According to r2SCAN shifted to the HSE06 gap, F1 La1 Mo1 O4 (space group C2/m) has a n(0) of 1.81, a high-frequency dielectric constant of 3.26, a 589 nm refractive index of 1.84, an optical anisotropy Δn in the long-wavelength limit of 0.078, a birefringence at a wavelength of 589 nm of 0.084 and an Abbe value of 32. According to r2SCAN shifted to the HSE06 gap, Cu2 Li1 S4 Sb1 (space group I-42m) has a n(0) of 2.89, a high-frequency dielectric constant of 8.36, a 589 nm refractive index of 3.15, an optical anisotropy Δn in the long-wavelength limit of 0.232, a birefringence at a wavelength of 589 nm of 0.797 and a direct absorption edge (α = 1 μm⁻¹) of 1.27 eV. According to r2SCAN shifted to the HSE06 gap, Br1 F8 H2 Rb1 (space group C2/m) has a n(0) of 1.58, a high-frequency dielectric constant of 2.48, a 589 nm refractive index of 1.61, an optical anisotropy Δn in the long-wavelength limit of 0.040, a birefringence at a wavelength of 589 nm of 0.038 and an Abbe value of 23. According to r2SCAN shifted to the HSE06 gap, antifluorite Li2Se has a n(0) of 2.03, a high-frequency dielectric constant of 4.13, a 589 nm refractive index of 2.10, an Abbe value of 21, a direct absorption edge (α = 1 μm⁻¹) of 4.41 eV and a calculated offset of the absorption onset above the band gap of 0.59 eV. At the r2SCAN+U shifted to the HSE06 gap level, Ce1 Cl5 Na2 (space group Cmcm) shows a n(0) of 1.53, a high-frequency dielectric constant of 2.33, a 589 nm refractive index of 1.54, an optical anisotropy Δn in the long-wavelength limit of 0.040, a birefringence at a wavelength of 589 nm of 0.043 and an Abbe value of 57. At the r2SCAN+rVV10 shifted to the HSE06 gap level, Be1 Br4 K1 Tl1 (space group P21/m) shows a n(0) of 1.89, a high-frequency dielectric constant of 3.58, a 589 nm refractive index of 1.94, an optical anisotropy Δn in the long-wavelength limit of 0.032, a birefringence at a wavelength of 589 nm of 0.037 and an Abbe value of 27. At the r2SCAN+rVV10 shifted to the HSE06 gap level, Br4 I2 K2 Zr1 (space group C2/m) shows a n(0) of 1.98, a high-frequency dielectric constant of 3.93, a 589 nm refractive index of 2.09, an optical anisotropy Δn in the long-wavelength limit of 0.085, a birefringence at a wavelength of 589 nm of 0.129 and an Abbe value of 11. At the r2SCAN+U shifted to the HSE06 gap level, Ce2 Cl2 O7 Ta2 (space group C2/m) shows a n(0) of 2.07, a high-frequency dielectric constant of 4.29, a 589 nm refractive index of 2.13, an optical anisotropy Δn in the long-wavelength limit of 0.021, a birefringence at a wavelength of 589 nm of 0.041 and a direct absorption edge (α = 1 μm⁻¹) of 2.60 eV. According to r2SCAN shifted to the HSE06 gap, C4 N6 Pb1 (space group Pnma) has a n(0) of 1.95, a high-frequency dielectric constant of 3.81, a 589 nm refractive index of 2.01, an optical anisotropy Δn in the long-wavelength limit of 0.605, a birefringence at a wavelength of 589 nm of 0.666 and an Abbe value of 22. According to r2SCAN shifted to the HSE06 gap, Cu1 O20 Ru4 Sr10 (space group I4/m) has a n(0) of 2.81, a high-frequency dielectric constant of 7.91, a 589 nm refractive index of 2.31, an optical anisotropy Δn in the long-wavelength limit of 0.746, a birefringence at a wavelength of 589 nm of 0.097 and a direct absorption edge (α = 1 μm⁻¹) of 1.08 eV. According to r2SCAN+U shifted to the HSE06 gap, Co1 O3 Zn1 (space group C2/c) has a n(0) of 2.70, a high-frequency dielectric constant of 7.30, a 589 nm refractive index of 3.17, an optical anisotropy Δn in the long-wavelength limit of 0.307, a birefringence at a wavelength of 589 nm of 0.438 and a direct absorption edge (α = 1 μm⁻¹) of 1.94 eV. At the r2SCAN shifted to the HSE06 gap level, SrHfS3 (space group P21/m) shows a n(0) of 2.48, a high-frequency dielectric constant of 6.16, a 589 nm refractive index of 2.70, an optical anisotropy Δn in the long-wavelength limit of 0.221, a birefringence at a wavelength of 589 nm of 0.260 and a direct absorption edge (α = 1 μm⁻¹) of 2.42 eV. At the r2SCAN shifted to the HSE06 gap level, Cs2 F6 Sc1 Tl1 (space group Fm-3m) shows a n(0) of 1.61, a high-frequency dielectric constant of 2.59, a 589 nm refractive index of 1.63, an Abbe value of 47, a direct absorption edge (α = 1 μm⁻¹) of 6.60 eV and a calculated offset of the absorption onset above the band gap of 0.31 eV. At the r2SCAN+U shifted to the HSE06 gap level, Mo2 O9 Sr3 Ti1 (space group C2) shows a n(0) of 2.62, a high-frequency dielectric constant of 6.87, an optical anisotropy Δn in the long-wavelength limit of 0.415, a birefringence at a wavelength of 589 nm of 1.377 and a direct absorption edge (α = 1 μm⁻¹) of 1.61 eV. In experiments on Cd2 O12 S3 Tl2 (P213), the refractive index is 1.73 (powder, at 589 nm, grain immersion). At the r2SCAN shifted to the HSE06 gap level, Cd2 O12 S3 Tl2 (space group P212121) shows a n(0) of 1.76, a high-frequency dielectric constant of 3.10, a 589 nm refractive index of 1.78, an optical anisotropy Δn in the long-wavelength limit of 0.004, a birefringence at a wavelength of 589 nm of 0.004 and an Abbe value of 47. At the r2SCAN+rVV10 shifted to the HSE06 gap level, C18H34N4O6 (space group P-1) shows a n(0) of 1.60, a high-frequency dielectric constant of 2.57, a 589 nm refractive index of 1.62, an optical anisotropy Δn in the long-wavelength limit of 0.074, a birefringence at a wavelength of 589 nm of 0.078 and an Abbe value of 54.